First-principles data

Calculations on Mg₃BN₃ [P4/mmm] (-1% isotropic strain within the (001) plane) with LDA yield a V/N of 10.3 Å3/atom. When unstrained Mg3BN3 (P63/mmc) is measured, the volume is 12.46 Å³/atom (diffraction).
Calculations on Zr₂VAu [P4/mmm] with PBEsol+DMFT yield a theoretical energy gap of 0.00 eV.
Calculations on the (10-2) face of Mn₆AlSi [C2/m] with r2SCAN yield a vacuum work function of 4.27 eV.
Calculations on CoGe [Pnma] with r2SCAN yield a V/N of 13.1 Å3/atom.